DFT results

We ran isotropic Eliashberg theory in PBEsol on pyrite-type PdAs₂ and found that its isotropic Eliashberg Tc is 0.0 K. When Ac2Cu (space group P-3m1) is calculated with isotropic Eliashberg theory in PBEsol, the isotropic Eliashberg Tc is 3.3 K. We ran isotropic Eliashberg theory in r2SCAN on ordered Ta₀.₅Nb₀.₅C (space group R3̄m) and found that its isotropic Eliashberg Tc is 12.6 K. When SnSrP (space group P4/nmm) is calculated with isotropic Eliashberg theory in PBEsol, the isotropic Eliashberg Tc is 0.5 K. In experiments on it, the superconducting temperature is 2.3 K (by heat capacity, on a single crystal). When AuAgRa (space group Pmmm) is calculated with isotropic Eliashberg theory in PBEsol, the isotropic Eliashberg Tc is 0.0 K. When Ti2Cd (space group I4/mmm) is calculated with isotropic Eliashberg theory in PBEsol, the isotropic Eliashberg Tc is 0.4 K. We ran isotropic Eliashberg theory in PBEsol on ThPt3B (space group P4mm) and found that its isotropic Eliashberg Tc is 0.5 K. We ran isotropic Eliashberg theory in PBEsol on Li2PdSi2 (space group I41/amd) and found that its isotropic Eliashberg Tc is 0.6 K. When ZnLaGeO (space group P4/nmm) is calculated with isotropic Eliashberg theory in PBEsol, the isotropic Eliashberg Tc is 1.8 K.